Computed values

MACE-MPA-0 (machine-learned potential) predicts that Fe4 Hf3 Sn1 [#166] (remark: without LO-TO splitting) has a highest Γ-point phonon frequency of 224 1/cm.
GGA-PBEsol gives Fe1 Pt1 [#38] (remark: without LO-TO splitting) a highest Γ-point phonon frequency of 232 1/cm.
r2SCAN meta-GGA gives F6 P1 Tl1 [#166] (remark: without LO-TO splitting) a highest Γ-point phonon frequency of 797 1/cm.
MACE-MPA-0 (machine-learned potential) gives Ba1 La1 N1 O1 [#160] (remark: without LO-TO splitting) a highest Γ-point phonon frequency of 413 1/cm.
r2SCAN meta-GGA gives La3 Sb4 Sc4 Y1 [#107] (+5.4% shear, axes [001] and [100]) (remark: without LO-TO splitting) a highest Γ-point phonon frequency of 238 1/cm.
HSE06 hybrid DFT predicts that wurtzite ZnS (+2.25% shear, axes [1-100] and [0001]) (remark: without LO-TO splitting) has a highest Γ-point phonon frequency of 334 1/cm. Experimentally, unstrained ZnS (F-43m) has a highest zone-centre phonon of 277 cm⁻¹ (Raman scattering at room temperature).
HSE06 hybrid DFT gives Hg1 Pb2 Se1 Te2 [#1] (remark: without LO-TO splitting) a highest Γ-point phonon frequency of 142 1/cm.
r2SCAN meta-GGA predicts that Be1 Hg2 Te3 [#44] (remark: without LO-TO splitting) has a highest Γ-point phonon frequency of 431 1/cm.